DFT results

Crystal & Space group & System & Functional & Remark & Result & measured \\
\hline
Mg2Pt3O8 & C2/m & Dy substitutional on Pt, Wyckoff position 4h (0, 0.25, 0.5), chemical potentials set by the host's decomposition phases & r2SCAN with HSE06 band edges & further charges may be stable & defect formation energy E^f for a mid-gap Fermi level 1.54 eV & - \\
Cs2LiYF6 & Fm-3m & - & DFT-r2SCAN & - & first-neighbor distance r(Y–F) 2.19 Å; first-neighbor distance r(Li–F) 2.21 Å; first-neighbor distance r(Cs–F) 3.11 Å & - \\
In8Ga2Sn & C2/m & - & DFT-r2SCAN & - & DOS at the Fermi level 0.44 per eV per atom & - \\
YFeCoB2 & I-4m2 & (101) surface, ending in B over Co and, on the other side, ending in B over Fe & DFT-r2SCAN & - & average surface formation energy 2.70 J/m2; mean surface stress (fxx + fyy)/2 (tension positive) 1.1 N/m & - \\
Ca3InO & P63/mmc & - & DFT-r2SCAN & - & net spin moment 0.16 Bohr magnetons per atom & - \\
I41/amd GdVO4(110) on I41/a BaAu2O4(100) & - & - & r2SCAN+rVV10 & - & interface separation energy 1.72 J/m2; closest atomic contact across the interface 2.05 Å; interface dipole (ID) -0.161 eV & - \\
Cs2LaU3O12 & R-3m & - & DFT-r2SCAN & - & net spin magnetisation including spin-orbit coupling 0.00 μB per formula unit & - \\
CuCoCrO4 & P4_122 & - & r2SCAN+U & - & phonon band center 405 cm⁻¹; ΘD from the first moment of the phonon DOS 778 K; widest gap in the phonon density of states 0 cm⁻¹; vibrational energy at 0 K 75.4 meV per atom; cv at 298 K 0.526 J/(g K) & - \\
W4Cr & I4/mmm & - & DFT-r2SCAN & - & shear modulus 144 GPa; Young's modulus E 375 GPa & - \\
KRbSn2O3 & R-3m & - & MACE-MPA-0 (machine-learned potential) & - & single-crystal elastic constant C44 6.38 GPa; polycrystalline Poisson's ratio ν (Hill average) 0.229; polycrystalline longitudinal sound velocity 3.223 km/s; transverse wave speed cT in a polycrystalline solid 1.912 km/s; θD^el 219.1 K & - \\
KAlTi2O6 & C2/c & (100) surface, film thickness 8.4 Å & DFT-PBEsol & - & surface ionization potential 4.83 eV & - \\
cubic Laves phase HoIr2 & - & - & DFT-HSE06 & - & unit-cell parameter a 7.489 Å & a = 7.49 Å (diffraction) \\
Ba2YAlS5 & Cmc21 & - & r2SCAN+rVV10 & - & largest phonon frequency in the Brillouin zone 507 cm⁻¹; ωLO,max at Γ 507 cm⁻¹; phonon band center 196 cm⁻¹; ΘD from the first moment of the phonon DOS 376 K; widest gap in the phonon density of states 49 cm⁻¹; vibrational energy at 0 K 36.4 meV per atom & - \\
Zr2NbC2 & C2/m & - & DFT-r2SCAN & - & Vzz at the Nb nucleus -19.7 ×10²¹ V/m²; Nb quadrupolar asymmetry parameter ηQ 0.84; Nb quadrupolar coupling magnitude 152 MHz; Nb NQR frequency ν_NQR (highest line) 23.9 MHz & - \\
CsNa2InBr6 & R3 & - & r2SCAN+rVV10 & - & n(Cs 5p) per atom summed over filled states 6.0; occupied Cs 5p band centre relative to the VBM -6.48 eV; n(In 5s) per atom summed over filled states 0.9; occupied In 5s band centre relative to the VBM -5.17 eV; n(In 5p) per atom summed over filled states 1.5; n(Br 4p) per atom summed over filled states 5.5 & - \\
CaGaBi2 & P4/nmm & - & r2SCAN+rVV10 & - & formation energy per atom -0.39 eV per atom & - \\